At the LDA level, Hf2Sn2S5Se3 (Pm) (remark: doubtful: it includes the strain energy of another functional's geometry) shows a heat of formation of -0.9 eV per atom. According to r2SCAN+D4, pavonite (Bi3AgS5) has a magnetic moment per atom of 0.0 μB per atom. At the r2SCAN, averaged at 300 K level, MgSnGeO5 (C2/c) shows an average hole effective mass of 3.94 m_e. According to r2SCAN, ordered K0.5Li0.5AlTe2 (I-4) has a magnetic moment per atom of 0.0 μB per atom. According to optB86b-vdW, SbBr2F (Cm) has a volume of 28 Å³/atom. At the r2SCAN+rVV10 level, ordered Rb0.5K0.5BeAs (P-3m1) shows a magnetic moment per atom of 0.0 μB per atom. At the PBEsol level, WMoCAl (P3m1) (on the lattice of WMoCSi) shows a computed energy gap of 0.0 eV. According to a test of r2SCAN+U's magnetic order (no splitting calculated), NaV2F5 (Imm2) has a HSE06 mean altermagnetic band splitting of 0.000 eV. At the PBEsol level, Al3Rh4Mg (P4/mmm) shows a shear modulus of 108 GPa and a tensile modulus of 270 GPa. At the PBEsol level, Ce3TiO8 (C2/m) (remark: without LO-TO splitting) shows a top zone-centre optical mode of 572 cm^-1. At the r2SCAN level, InSrLiN2 (P2/m) shows a magnetic moment per atom of 0.0 μB per atom. At the Boltzmann equation in r2SCAN+rVV10 level, ZrSe3 (P21/m) shows an orientation-averaged phonon thermal conductivity at 300 K from r²SCAN Boltzmann transport calculations of 4.44 W m⁻¹ K⁻¹, a lattice thermal conductivity along the least conductive direction at 300 K (BTE, r2SCAN) of 0.92 W m⁻¹ K⁻¹ and a ratio of coherence conductivity κc to total lattice thermal conductivity κL at 300 K (BTE with the r2SCAN functional) of 2 %. Experimentally, it has a thermal conductivity of 5.4 W/(m K) (polycrystal, 82% dense, 300 K, PPMS). According to PET-MAD-S 1.6 (machine-learned potential), Ti4VN5 (Immm) has a bulk modulus K of 265 GPa. At the r2SCAN level, NbGdSrBaO6 (F-43m) (remark: the magnetic order is undecided) shows a maximum local magnetic moment of 6.82 μ_B, a μ_0M_s of 0.54 T and a ferromagnetic stabilization energy relative to the lowest competing magnetic order of 0.0 meV per magnetic atom. According to PBEsol, VMgO3 (R-3) has a volume of 10 Å³/atom. When VMgO3 (Cmmm) is measured, the volume is 13.88 Å³/atom (diffraction). At the PBE+D3(BJ) level, a sheet of InGaS2 (two layers, parallel, S over a hollow) shows an interlayer binding energy of the bilayer of 0.288 J/m².